{"formula": "SnGeSi2O8", "sg": "P1", "case": "-0.75% uniaxial strain along [001]", "xc": "GLLB-SC", "theoretical smallest direct gap [eV]": 6.609}
{"formula": "cubic lithium antimonide", "case": "+0.5% uniaxial strain along [111]", "xc": "HSE06@PBE", "theoretical smallest direct gap [eV]": 2.994, "experiment": "Li3Sb (Fm-3m): smallest direct gap = 3.1 eV (film, optical)"}
{"formula": "magnesium zinc oxide MgZn4O5", "sg": "P3m1", "case": "+1% biaxial strain in the (0001) plane", "xc": "HSE06@PBE", "theoretical smallest direct gap [eV]": 2.765, "experiment": "Zn0.8Mg0.2O (alloy, Fm-3m): smallest direct gap = 4.73 eV (film, abstract says band gap)"}
{"formula": "3C-SiC", "sg": "F-43m", "case": "+0.5% biaxial strain in the (001) plane", "xc": "r2SCAN", "theoretical smallest direct gap [eV]": 5.050, "experiment": "unstrained SiC (cubic, F-43m): smallest direct gap = 6.0 eV (300 K)"}
{"formula": "Sn3S2Se4", "sg": "C2/m", "case": "C2/m order with 44% unlike pairs", "xc": "HSE06@PBE", "theoretical smallest direct gap [eV]": 1.472}
{"formula": "MgSnN2 (magnesium tin nitride)", "sg": "R3m", "case": "on the lattice of MgGeN2", "xc": "PBEsol0", "theoretical smallest direct gap [eV]": 1.965, "experiment": "unstrained MgSnN2 (alloy, Fm-3m): band gap = 2.3 eV"}
{"formula": "gallium aluminum nitride GaAl3N4", "sg": "P-4m2", "case": "+2% uniaxial strain along [001]", "xc": "HSE06@PBE", "theoretical smallest direct gap [eV]": 4.653, "experiment": "GaAl3N4 (alloy, P63mc): band gap = 5.2 eV (film, doped, 295 K, photoluminescence)"}
{"formula": "cubic rubidium hexafluorogermanate", "case": "on the lattice of Rb2PdF6", "xc": "GW (G₀W₀@PBE)", "theoretical smallest direct gap [eV]": 10.65}
{"formula": "BeSO4 (beryllium sulphate)", "sg": "I-4", "xc": "B3LYP", "theoretical smallest direct gap [eV]": 9.431}
{"formula": "In4P3As", "sg": "I-42m", "xc": "HSEsol", "theoretical smallest direct gap [eV]": 1.073}
{"formula": "NaCl-type cesium fluoride", "case": "at 6 GPa", "xc": "HSE06@PBE", "theoretical smallest direct gap [eV]": 7.365}
{"formula": "HfZrO4 (HZO)", "sg": "P21", "xc": "PBEsol", "theoretical smallest direct gap [eV]": 4.158}